| compound | space group | system | method | remark | result | experimental value |
|---|---|---|---|---|---|---|
| Ni8Zn | I4/mmm | - | LDA | - | density of states within about 0.2 eV of the Fermi level 1.652 states/eV per atom; spin polarisation near the Fermi level -64.07 %; largest spin moment on one atom 0.467 μB | - |
| Ca₂Pd₄SnGe₃ | P4̄m2 | - | r²SCAN | - | electrons per atom (filled shells, Ge 4s) 1.5; band centre from the Fermi level (filled shells, Ge 4s) -8.83 eV; electrons per atom (filled shells, Ge 4p) 3.1; band centre from the Fermi level (filled shells, Ge 4p) -3.20 eV | - |
| ScTiCuGa | P4mm | - | HSE12 | - | lowest optical phonon at the zone centre (negative if imaginary) 132.0 cm⁻¹ | - |
| KMnAsCl₆ | P312 | - | r²SCAN+U+rVV10 | - | mean Bader basin volume (K) 21.5 Å³; mean Bader basin volume (Mn) 11.3 Å³; mean Bader basin volume (As) 14.0 Å³; mean Bader basin volume (Cl) 32.5 Å³ | - |
| Sr4Nb3MoO12 | Im-3m | - | r²SCAN+U | metallic, and in good metals electrons carry most of the heat | bulk over shear modulus 2.09; longitudinal sound speed 7.13 km/s; transverse sound speed 3.85 km/s; mean sound speed 4.30 km/s; Debye temperature 541 K; minimum lattice thermal conductivity 1.5 W/(m K) | - |
| Ba₂Pt₂Au | Immm | - | r²SCAN | - | volume 26.1 Å³/atom | - |
| Fe₂AlSi | Fm3̄m | - | r²SCAN+SOC | - | orbital moments (spins along a, Fe) 0.013 μB | - |
| CaNiRhP2 | I-4m2 | - | r²SCAN | - | quadrupole coupling size (Ni) 4.16 MHz; highest NQR line (Ni) 2.08 MHz; field gradient Vzz (Rh) -0.85 ×10²¹ V/m²; field gradient's asymmetry (Rh) 0.00; field gradient Vzz (P) 4.83 ×10²¹ V/m²; field gradient's asymmetry (P) 0.06 | - |
| TiNb₁₅ | Pm3̄m | neutral niobium vacancy defect (Vac(Nb)) (site 3 of 4), periodic cell with 32 atoms | r²SCAN | - | density of states within about 0.4 eV of the Fermi level 1.185 states/eV per atom | - |
| Y4AsSb3 | Cmmm | - | r²SCAN | - | volume 28.6 Å³/atom | - |
| CoPt₈Cu₂ | C2/m | - | r²SCAN+SOC | - | bound on the energy product 12 kJ/m³; spin magnetisation 0.25 T | - |
| L12 Pd₃Sn | - | - | r²SCAN+SOC | The undoped crystal's own electrons and holes change the coefficient by 10 μV/K or more up to 10²¹ per cm³ at 300 K, up to 10²¹ at 600 K and up to 10²¹ at 900 K, and the second set's often at heavier doping and lower temperature too. Those values hang on the overlap, and on giving electrons and holes the same relaxation time | undoped Seebeck coefficient with scattering by density of states (300 K) -32 μV/K; undoped Seebeck coefficient with scattering by density of states (600 K) -45 μV/K; undoped Seebeck coefficient with scattering by density of states (900 K) -48 μV/K | - |
| C16H17NO4S2 | P-1 | - | r²SCAN+rVV10 shifted to the HSE06 gap | - | refractive index at 589 nm (at 54° from b) 1.73; refractive index at 589 nm (at 24° from c) 1.88; refractive index at 589 nm (at 27° from a) 2.19 | - |
| titanium(III) nitride | R3m | - | HSE | - | theoretical band gap 0.00 eV | TiN (phase not stated): band gap = 0 eV (metallic, no gap) |
| chalcopyrite AISe | I4̄2d | - | GGA-PBEsol | without LO-TO splitting | highest zone-center phonon frequency 203 cm-1 | highest zone-centre phonon = 219 cm⁻¹ (single crystal, polarised far-infrared reflectivity at room temperature) |
| V₆Cr₅Ni | Immm | - | r²SCAN | - | density 6.87 g/cm³ | - |
| BiTiRuO6 | P312 | - | r²SCAN | - | density 6.62 g/cm³; energy above competing phases -3 meV/atom; cohesive energy 5.26 eV/atom | - |
| BaAu2Si | I-42d | - | r²SCAN | - | formation energy -0.56 eV/atom | - |
| Mg₅HfAu₆ | Immm | - | r²SCAN | - | interband ε2 (3 eV) 6.3; interband ε2 (5 eV) 4.3 | - |
| P4/mbm Hf3Ge2(100) on Fm-3m Au(110), fit 3 | - | - | r²SCAN+rVV10 | - | work of separation 3.82 J/m²; shortest distance across 2.58 Å; contact potential -1.64 eV | - |
| Sc4Ni3Zn | P4/mmm | - | r²SCAN | - | mean Bader charge (Sc) 1.48 e; mean Bader charge (Ni) -1.57 e; mean Bader charge (Zn) -1.21 e | - |
| double perovskite La₂CoPtO₆ | - | - | r²SCAN+U | - | largest spin moment within a sphere 2.56 μB; best other order less best altermagnet -4.5 meV per magnetic atom | ordered moment = 2.8 μB (monoclinic double perovskite, for Co, 12 K, neutron powder diffraction) |
| Ga₃AlO₆ | P1̄ | - | HSE | - | theoretical band gap 4.63 eV | Al0.5Ga1.5O3 (alloy, monoclinic beta, C2/m): band gap = 5.15 eV (film, XPS energy loss onset) |
| ScRhIrSi2 | I-4m2 | - | r²SCAN | - | electron phonon coupling lambda 0.35; three lowest branches share of lambda 32 %; superconducting temperature 0.11 K; superconducting temperature anisotropic 0.17 K; superconducting temperature by McMillan's formula 0.12 K; superconducting temperature by Allen and Dynes formula 0.12 K | - |
| SrPd₉As₂ | I4₁/amd | - | r²SCAN | - | plasma frequency 3.02 eV; rms Fermi velocity 3.61 ×10⁵ m/s; resistivity times mean free path 21.8 ×10⁻¹⁶ Ω m²; lowest plasma frequency 2.26 eV; highest plasma frequency 4.15 eV; resistivity times mean free path along best axis 12.6 ×10⁻¹⁶ Ω m² | - |
| Cr₃Al | Immm | - | r²SCAN | - | mean Bader basin volume (Cr) 13.9 Å³; mean Bader basin volume (Al) 11.5 Å³ | - |
| RhPt₂Zn₈ | Immm | - | r²SCAN | - | reflectance (450 nm) 47 %; reflectance (550 nm) 55 %; reflectance (633 nm) 59 %; reflectance (650 nm) 61 % | - |
| YAgOS | R3̄m | - | LDA | - | formation energy -2.31 eV/atom | - |
| Sr₄GaNbO₈ | P2₁/c | - | r²SCAN | - | field gradient Vzz (Ga) 5.46 ×10²¹ V/m²; field gradient's asymmetry (Ga) 0.85; quadrupole coupling size (Ga) 22.6 MHz; highest NQR line (Ga) 12.6 MHz; field gradient Vzz (Nb) 2.50 ×10²¹ V/m²; field gradient's asymmetry (Nb) 0.66 | - |
| Co₄Rh | I4/m | - | r²SCAN | - | density 9.65 g/cm³; cohesive energy 4.86 eV/atom; states at Fermi level 0.748 per eV per atom | - |
| Sr₂YCu₂AlO₇ | Ima2 | at a temperature of 300 K | r²SCAN | - | frequency below which heat is carried in 100 nm grains (50%) 88 cm-1; frequency below which heat is carried in 100 nm grains (90%) 504 cm-1 | - |
| LaAl2C2 | P-3m1 | - | r²SCAN | - | absorption of a small sphere in water (400 to 700 nm) 14 μm²/μm³; absorption of a small sphere in water (700 to 1350 nm) 15 μm²/μm³ | - |